- omega-phase titanium: r2SCAN bare intraband plasma frequency ħω_p 2.85 eV, lowest plasmon energy 8.99 eV, percentage of solar radiation absorbed by an opaque slab 41 %, daylight transmittance of a 10 nm film 17 %, bandwidth of hyperbolic dispersion 0.00 eV, average interband dielectric loss factor ε″ over the 800–2500 nm band 41 [measured: Ti (P63/mmc): plasma energy 2.52 eV (Drude fit by eye to infrared optical constants)]
- BaY2Mg3 (space group #123): r2SCAN bare intraband plasma frequency ħω_p 2.76 eV, lowest principal unscreened plasma frequency 2.17 eV, lowest plasmon energy 9.98 eV, plasmonic quality factor −ε_1/ε_2 at 633 nm 0.28, percentage of solar radiation absorbed by an opaque slab 42 %, daylight transmittance of a 10 nm film 33 %
- Sr2Rh3PtAs4 (space group #115): r2SCAN bare intraband plasma frequency ħω_p 4.22 eV, lowest principal unscreened plasma frequency 2.65 eV, lowest plasmon energy 16.38 eV, plasmonic quality factor −ε_1/ε_2 at 633 nm 0.35, percentage of solar radiation absorbed by an opaque slab 42 %, daylight transmittance of a 10 nm film 42 %
- Rh3InAl2 (space group P4/mmm): r2SCAN bare intraband plasma frequency ħω_p 5.06 eV, lowest principal unscreened plasma frequency 4.87 eV, lowest plasmon energy 19.27 eV, percentage of solar radiation absorbed by an opaque slab 45 %, daylight transmittance of a 10 nm film 29 %, bandwidth of hyperbolic dispersion 0.00 eV
- Ba2CaAg6 (space group #191): r2SCAN bare intraband plasma frequency ħω_p 4.07 eV, lowest principal unscreened plasma frequency 3.42 eV, lowest plasmon energy 8.05 eV, plasmonic quality factor −ε_1/ε_2 at 633 nm 0.68, percentage of solar radiation absorbed by an opaque slab 39 %, daylight transmittance of a 10 nm film 41 %
- ZrNiGe2 (space group #129): r2SCAN bare intraband plasma frequency ħω_p 4.01 eV, lowest principal unscreened plasma frequency 3.51 eV, lowest plasmon energy 18.47 eV, percentage of solar radiation absorbed by an opaque slab 41 %, daylight transmittance of a 10 nm film 23 %, bandwidth of hyperbolic dispersion 0.00 eV